Task: estimate the PBEsol result for BaCd2O3 (space group Immm).
Answer: atomic volume 15 Å³/atom

Q: What does r2SCAN give for Y3AlGe2 (space group Pnma)?
A: The spontaneous magnetization is 0.041 T and the spin polarization at the Fermi level is 19 %.

Q: What does r2SCAN give for tetragonal K2BaTa2O7 (space group I4/mmm, No. 139) (at 300 K)?
A: The phononic part of the thermal conductivity for heat flow along the crystallographic a axis is 7.5 W/mK, the κ_L along b is 7.5 W/mK and the c-axis lattice thermal conductivity is 2.8 W/mK.

Task: estimate the r2SCAN result for Sc4Ru2PdIn (space group R-3m).
Answer: absorption cross section per particle volume (C_abs/V) for a small sphere immersed in water, 400 to 700 nm 17 μm²/μm³ and absorption cross section per particle volume (C_abs/V) for a small sphere immersed in water, 700 to 1350 nm 7.4 μm²/μm³

In the lab, Sr3Al2O6 (Pa-3) shows a band gap of 6.3 eV.
Q: What does HSE06 give for tetragonal Sr3Al2O6 (space group I4/mmm, No. 139)?
A: The calculated energy band gap is 3.6 eV.

Task: estimate the r2SCAN result for the (100) facet of orthorhombic BaCaSn (space group Pnma, No. 62) (terminated by Ba over Ca).
Answer: outward relaxation of surface Ba atoms relative to the slab center -0.26 Å

Task: estimate the HSE06+D3 result for tetragonal NaGaTe2 (space group I-42d, No. 122).
Answer: calculated energy band gap 2.4 eV

As measured, unstrained AgAlSe2 (I-42d) has a band gap of 2.55 eV.
Task: estimate the HSE06 result for AgAlSe2 (space group P3m1) (+0.75% uniaxial strain along [1-100]).
Answer: calculated direct gap E_g,dir 1.987 eV, strain energy 0.294 meV/atom and uniaxial stress σ (positive in tension) 0.580 GPa

Q: What does r²SCAN+rVV10 give for orthorhombic CsI3 (space group Pnma, No. 62)?
A: The electron DOS effective mass is 6.6 m_0, the 300 K effective density of conduction-band states N_C is 4.3e+20 cm^-3, the ΔE to next CB is 0.00 eV, the hole effective mass is 3.1 m_0, the hole DOS mass m_dh is 4.9 m_0 and the effective density of states in the valence band at room temperature is 2.8e+20 cm^-3.

Task: estimate the PET-OMat-S (machine-learned potential) result for tetragonal BaFeRhP2 (space group I-4m2, No. 119) (+1% uniaxial strain along [001]).
Answer: atomic volume 19 Å³/atom

Q: What does r2SCAN give for CaGeSeO6 (space group P-31c) (at 300 K)?
A: The median velocity of phonons carrying heat along the best-conducting direction is 3.2 km s⁻¹ and the κ-weighted median phonon lifetime for transport along the most conductive direction is 9.7 ps.

Q: What does r2SCAN give for hexagonal BiSF (space group P63mc, No. 186)?
A: The Bader volume averaged over Bi sites is 20.9 Å3, the Bader volume averaged over S sites is 29.7 Å3 and the Bader volume averaged over F sites is 14.7 Å3.

Task: estimate the r2SCAN result for rhombohedral Ta4C3 (space group R3m, No. 160).
Answer: bulk modulus B 299 GPa

In experiments on unstrained NaBr (Fm-3m), the band gap is 7.1 eV.
Q: What does HSE06@PBE give for rock-salt NaBr (space group Fm-3m, No. 225) (+2% uniaxial strain along [110])?
A: The calculated energy band gap is 5.2 eV.

Q: What does r²SCAN+rVV10 give for hexagonal Sr3BiN (space group P63/mmc, No. 194)?
A: The phonon cutoff frequency is 532 1/cm, the DOS-weighted average phonon frequency ω_av is 159 1/cm, the Debye temp. (from avg. phonon frequency) is 304 K, the widest phononic band gap is 89 1/cm, the zero-point energy (ZPE) is 29.5 meV/atom and the constant-volume specific heat capacity at 298 K is 0.239 J/(g K).

Task: estimate the HSE06+D3(BJ) result for L-cysteine form I (C3H7NO2S).
Answer: calculated direct gap E_g,dir 6.204 eV

Task: estimate the r²SCAN+U result for triclinic NiVO3 (space group P-1, No. 2).
Answer: shear modulus G 91.8 GPa, Young modulus 238 GPa, Poisson's ratio 0.30, ρ 5.33 g/cm^3, bulk modulus under hydrostatic loading 197 GPa and universal anisotropy 0.09

Task: estimate the r2SCAN result for monoclinic Sr2PtSnO6 (space group P21/c, No. 14).
Answer: C44 75.2 GPa, C55 68.8 GPa, C66 79.3 GPa, C15 -6.3 GPa, C25 -6.4 GPa and C35 12.0 GPa

Q: What does HSE06 + spin-orbit coupling give for electrons in orthorhombic SrBiO2Cl (space group Cmcm, No. 63)?
A: The maximum S²σ/τ at room temperature is 15 ×10¹⁰ W/(m K² s), the maximum S²σ/τ at 600 K is 28 ×10¹⁰ W/(m K² s) and the maximum S²σ/τ at 900 K is 36 ×10¹⁰ W/(m K² s).

Task: estimate the r²SCAN+D3(BJ) result for a sheet of triclinic NbSe2IBr (space group P-1, No. 2) (1 layer).
Answer: formation energy -0.8 eV atom⁻¹

Task: estimate the r2SCAN result for monoclinic CsRbCdSn (space group P21/m, No. 11).
Answer: m*_h (13° off [10−1]) 1.4 m_0, m_h* along b 2.9 m_0 and m*_h (18° off [101]) 3.1 m_0

Q: What does r2SCAN give for tetragonal Fr3LuF6 (space group I4/m, No. 87)?
A: The Lu 5d orbital occupancy per atom is 1.0, the DOS-weighted average of E − E_VBM over occupied Lu 5d states is -2.38 eV, the Lu 4f orbital occupancy per atom is 14, the DOS-weighted average of E − E_VBM over occupied Lu 4f states is -0.30 eV, the F 2p orbital occupancy per atom is 5.7 and the DOS-weighted average of E − E_VBM over occupied F 2p states is -1.82 eV.

Q: What does PET-OMat-S (machine-learned potential) give for rhombohedral CoNi2Cu (space group R-3m, No. 166) (remark: without LO-TO splitting)?
A: The highest Γ-point phonon frequency is 289 1/cm.

Q: What does HSE06 give for hexagonal K4(S2)(CO3) (space group P-6m2, No. 187)?
A: The calculated energy band gap is 3.4 eV.